DFT results

Q: What does r2SCAN give for Cr4AsP3 (space group Pmm2, no. 25)?
A: The D(E_F) is 0.36 per eV per atom.

Q: What does r²SCAN+U give for Cu3GdSr2O7 (space group Pmmm, no. 47)?
A: The bulk modulus B_0 is 136 GPa.

Q: What does HSE06 + spin-orbit coupling give for conduction electrons in CrCa2N3 (space group P-1, no. 2)?
A: The maximum power factor per unit relaxation time (PF/τ) at 300 K is 10 ×10¹⁰ W/(m K² s), the maximum power factor per unit relaxation time (PF/τ) at 600 K is 27 ×10¹⁰ W/(m K² s) and the maximum power factor per unit relaxation time (PF/τ) at 900 K is 38 ×10¹⁰ W/(m K² s).

Task: estimate the r2SCAN result for CuLa2AsS5 (space group Cmc21, no. 36).
Answer: bulk modulus B_0 66 GPa

Q: What does r²SCAN + spin-orbit coupling give for Ir2VNb (space group P4/mmm, no. 123)?
A: The μ_orb of V (spins ∥ c) is 0.020 Bohr magnetons and the m_orb(V) for M ∥ b is 0.009 Bohr magnetons.

Task: estimate the r2SCAN result for Pt7Y (space group Fm-3m, no. 225).
Answer: small-sphere absorption in water over the 400–700 nm range 19 μm²/μm³ and small-sphere absorption in water over the 700–1350 nm range 2.8 μm²/μm³

Q: What does r2SCAN give for Mo2CuSbO8 (space group C2/c, no. 15)?
A: The dimensionless Fröhlich coupling strength for electrons is 1.97, the polaronic binding energy of a conduction electron is 105 meV and the average LO phonon energy is 53 meV.

Q: What does HSE06 give for Re2PtO6 (space group P-31m, no. 162)?
A: The calculated E_g (direct) is 1.18 eV and the calculated E_g (with SOC) is 0.70 eV.

Task: estimate the r²SCAN+rVV10 result for C26H30N2NiO4P2S4 (space group P-1, no. 2).
Answer: mean atoms-in-molecules (AIM) basin volume for N 12.2 Å³, mean atoms-in-molecules (AIM) basin volume for H 6.3 Å³, mean atoms-in-molecules (AIM) basin volume for Ni 10.2 Å³, mean atoms-in-molecules (AIM) basin volume for C 10.8 Å³, mean atoms-in-molecules (AIM) basin volume for P 6.7 Å³ and mean atoms-in-molecules (AIM) basin volume for O 15.0 Å³

Task: estimate the r²SCAN with HSE06 band edges result for K on Ba's site in BaSb2O6 (space group P-31m) (remark: further charges may be stable).
Answer: zero-phonon line (ZPL) for electron capture at q = 0 3.55 eV, lattice reorganization energy λ (e⁻ capture, initial q = 0) 1.23 eV, mean phonon energy of the q → q − 1 electron-capture transition with q = 0 55 meV, S (Huang–Rhys, lower bound) for e⁻ capture at q = 0 22.3, classical barrier for electron capture by multiphonon emission at a center of charge 0 1.09 eV and PL peak position for radiative electron capture by the 0 charge state 2.32 eV

Task: estimate the r²SCAN with HSE06 band edges result for Si(001) with a HfSi overlayer, with In segregated at the interface (remark: this method failed its lab check).
Answer: n-SBH 0.50 eV and p-SBH 0.61 eV

Task: estimate the EV93 result for Zn5CaTe6 (space group P3m1, no. 156).
Answer: calculated smallest direct gap 1.675 eV

Task: estimate the r²SCAN+rVV10 result for Pt3MgBa2Sb4 (space group P-4m2, no. 115).
Answer: spectral position of the reflectivity minimum 630 nm and reflectance at the dip minimum 36 %

Q: What does r2SCAN give for AuPdRhV (space group P4mm, no. 99)?
A: The antiferromagnetic-to-paramagnetic transition temperature is 75 K and the spin wave (SW) bandwidth W_SW is 346 meV.

Q: What does r²SCAN + spin-orbit coupling give for holes in ZrCuAgTe3 (space group C2/m, no. 12) (remark: The undoped crystal's own electrons and holes change the coefficient by 10 μV/K or more up to 10¹⁸ per cm³ at 300 K, up to 10¹⁹ at 600 K and up to 10²⁰ at 900 K, and the second set's often at heavier doping and lower temperature too. Those values hang on the gap, and on giving electrons and holes the same relaxation time. r2SCAN usually makes a gap too narrow. HSE06 gives these bands a gap of 0.54 eV)?
A: The maximum power factor per unit relaxation time (PF/τ) at 300 K is 3.8 ×10¹⁰ W/(m K² s), the maximum power factor per unit relaxation time (PF/τ) at 600 K is 13 ×10¹⁰ W/(m K² s) and the maximum power factor per unit relaxation time (PF/τ) at 900 K is 25 ×10¹⁰ W/(m K² s).

In the lab, Cs5P5Se12 (P-4) shows a volume of 33.46 Å³/atom (292 K, diffraction).
Task: estimate the HSE06 result for Cs5P5Se12 (space group P-4, no. 81).
Answer: volume per atom 35.8 Å³ per atom